Computed values

Ba3Sr2CaO6 (space group C2/m); DFT (r2SCAN); square root of the per-axis mean-square displacement (MSD) of Ba at 298 K: 0.091 Å; square root of the per-axis mean-square displacement (MSD) of Sr at 298 K: 0.084 Å; square root of the per-axis mean-square displacement (MSD) of Ca at 298 K: 0.094 Å; square root of the per-axis mean-square displacement (MSD) of O at 298 K: 0.102 Å
tetragonal CoK$_5$O$_2$S (space group P4/mmm); r2SCAN+rVV10; formation energy: -1.25 eV atom⁻¹
Al2Se3 (space group Cc); G0W0 with spin-orbit coupling; calculated E$_g$: 3.55 eV; vs experiment: band gap 3.1 eV
rooseveltite (AsBiO$_4$), Si$_\text{As}$; r2SCAN with HSE06 band edges (remark: further charges may be stable); ZPL (e⁻ capture at q = 0): 3.81 eV; reorganization energy for electron capture by the q = 0 defect: 1.41 eV; average phonon energy for electron capture in charge state 0: 56 meV; classical barrier for nonradiative electron capture in the 0 charge state: 1.02 eV; emission maximum assuming radiative electron capture by a center of charge 0: 2.40 eV; emission FWHM at 300 K for electron capture in charge state 0: 0.74 eV
orthorhombic AlBa$_3$F$_9$ (space group Pnma), Ba$_\text{i}$; r2SCAN with HSE06 band edges; (+2/+1) thermodynamic transition level above the valence band edge: 7.30 eV; (+2/+1) thermodynamic transition level below the conduction band edge: 1.65 eV
orthorhombic N$_3$NbZr$_3$ (space group Cmcm); DFT (r2SCAN); average volume per atom: 13.3 Å^3/atom
monoclinic La$_2$MnSi$_2$ (space group C2/m); DFT (r2SCAN) (remark: metallic, and in good metals electrons carry most of the heat); Pugh ratio (K/G): 1.46; longitudinal wave velocity: 4.79 km/s; transverse speed of sound: 2.86 km/s; average acoustic velocity: 3.17 km/s; Debye temp.: 328 K; minimum lattice thermal conductivity: 0.71 W/(m K)
monoclinic Ca$_4$Hf$_4$O$_{11}$ (space group Pm), at 300 K; DFT (r2SCAN); κ$_L$ along a: 3.7 W/(m K); b-direction phonon thermal conductivity k$_{ph}$: 3.1 W/(m K); phonon thermal conductivity parallel to c: 3.6 W/(m K)